First-principles data

WMoNi2P4 (Pmmn, No. 59), slab: large by RPBE -> adsorption energy of atomic carbon at the GGA-RPBE level 2.06 eV
CaPd2In (P6_3/mmc, No. 194) by DFT (r2SCAN) -> real part of the dielectric function at 633 nm -4.5, ε2 at 633 nm 7.5
ZnMnAl4Se8 (P-4, No. 81) by r²SCAN+rVV10 (remark: without LO-TO splitting) -> highest-frequency Γ mode without LO–TO splitting 395 cm^-1
a-TiBaNbOx (Ti:Ba:Nb = 38:31:31) by DFT (r2SCAN) (remark: a learned potential made the glass) -> DC dielectric constant 17.896
B2 ThTe, (110)-oriented surface, outermost layer ThTe, subsurface ThTe by r²SCAN+rVV10 -> surface relaxation Δz of the outer Te atoms (relative to the slab center, outward positive) 0.09 angstrom, surface relaxation Δz of the outer Th atoms (relative to the slab center, outward positive) -0.17 angstrom
CeNiZn2 (Cmcm, No. 63) by DFT (r2SCAN) -> average Bader volume of Ce 20.5 Å³, average Bader volume of Ni 15.6 Å³, average Bader volume of Zn 16.7 Å³
LiLa2VO6 (P-1, No. 2) by DFT (r2SCAN) -> O 2p electron count per atom (filled states) 4.8, centre of gravity of the occupied O 2p states with respect to the top of the valence band -2.02 eV
Cu2MnSnSe2S2 (C2) by hybrid DFT (HSE06) -> calculated band gap 1.1 eV
SnS (Imm2, No. 44) by rev-vdW-DF2 -> V/N 25 Å^3/atom; vs observed: SnS (Pnma): volume 24.19 Å³/atom (diffraction)
VSe3 (P2_1/m, No. 11) by r²SCAN+rVV10 -> calculated direct band gap 0.39 eV
ZrNiPt6 (C2/m, No. 12) by DFT (r2SCAN) -> average Bader charge of Zr 1.93 e, average Bader charge of Ni 0.52 e, average Bader charge of Pt -0.41 e
Sc3Ir2Ag3 (P-62m, No. 189) by r²SCAN+SOC -> electronic DOS in a window of about ±0.2 eV centered on the Fermi energy 0.437 states/eV per atom